Simulation summary

orthorhombic dicalcium germanide was studied in r2SCAN with spin–orbit coupling (remark: The undoped crystal's own electrons and holes change the coefficient by 10 μV/K or more up to 10¹⁸ per cm³ at 600 K and up to 10¹⁹ at 900 K, and the second set's often at heavier doping and lower temperature too. Those values, of which some even have their sign reversed, hang on the gap, and on giving electrons and holes the same relaxation time. r2SCAN usually makes a gap too narrow. HSE06 gives these bands a gap of 0.74 eV), where its undoped Seebeck coefficient with scattering by density of states (300 K) equals -672 μV/K, its undoped Seebeck coefficient with scattering by density of states (600 K) equals -373 μV/K and its undoped Seebeck coefficient with scattering by density of states (900 K) equals -250 μV/K.
Within PET-OMat-S (machine-learned potential), Ga₃AlAs₂Sb₂ (space group P3m1) is found to have a volume of 26.8 Å³ per atom.
TmAsS (space group Pnma) was studied in r2SCAN (remark: may be too low, without LO-TO splitting), where its highest phonon frequency equals 310 cm-1.
Within r2SCAN, CuSnVS₄ (copper tin vanadium sulfide) (space group Imma) is found to have a field gradient Vzz (V) of -6.85 ×10²¹ V/m², a field gradient's asymmetry (V) of 0.47, a quadrupole coupling size (V) of 8.62 MHz and a highest NQR line (V) of 1.80 MHz.
Zr₄ZnSb (zirconium zinc antimonide) (space group P4/mcc) was studied in r2SCAN, where its electrons per atom (filled shells, Zr 4d) equals 3.2, its band centre from the Fermi level (filled shells, Zr 4d) equals -1.31 eV, its electrons per atom (filled shells, Zn 3d) equals 9.9, its band centre from the Fermi level (filled shells, Zn 3d) equals -7.01 eV, its electrons per atom (filled shells, Sb 5s) equals 1.5 and its band centre from the Fermi level (filled shells, Sb 5s) equals -10.44 eV.
the Ba-Sr compound Ba₃Sr₇ (space group Amm2) was studied in r2SCAN, where its volume equals 59.4 Å³ per atom.
Within r2SCAN+U, MnTiSb₂O₈(130) (space group Cmmm) (outermost layer a half layer of Sb, subsurface 2 O, from the bulk band edges) is found to have a surface electron affinity of 4.36 eV.
silver thiophosphate (Ag₃PS₄) (space group Pmn2₁) was studied in HSE06, where its calculated least direct gap equals 2.24 eV. Measurements on it find a band gap of 2.43 eV (powder, diffuse reflectance).
C₄H₇I₂NS₂ (space group Cc) was studied in r2SCAN+rVV10, where its elastic constant (C46) equals 0.2 GPa.
Within HSE06, the Rb-Ba-Bi compound RbBaBi (space group P6₃/mmc) is found to have an energy of formation of -0.83 eV per atom.
Within HSE06, the (100) facet of BaSr₂RhO₅ (barium strontium rhodium oxide) (space group Immm) (7.6 Å thick film) is found to have a surface ionization energy of 3.81 eV.
the Mg-Cu compound Mg₄Cu (space group I4/m) was studied in r2SCAN, where its states at the Fermi level equals 0.30 per eV per atom.
Within r2SCAN+rVV10 with HSE06 band edges, a N-for-Se substitution in BaAsSe₃ (space group P2₁/c) (4e position (0.13, 0.19, 0.95), grown under conditions most conducive to this defect) is found to have a formation energy with Fermi level in mid gap of 3.40 eV.
Within r2SCAN+U, V₆F₁₃ (vanadium fluoride) (space group P1̄) is found to have an electrons per atom (filled shells, V 3d) of 3.3, a band centre from the valence band top (filled shells, V 3d) of -1.51 eV, an electrons per atom (filled shells, F 2p) of 5.7 and a band centre from the valence band top (filled shells, F 2p) of -6.67 eV.
the Sc-In-Sn compound ScInSn (space group Cmcm) was studied in r2SCAN, where its energy of formation equals -0.48 eV per atom.
Within SevenNet-l3i5 (machine-learned potential), La3Mg4Lu (space group P4/mmm) is found to have a lowest optical phonon at the zone centre (negative if imaginary) of 39.65 cm⁻¹.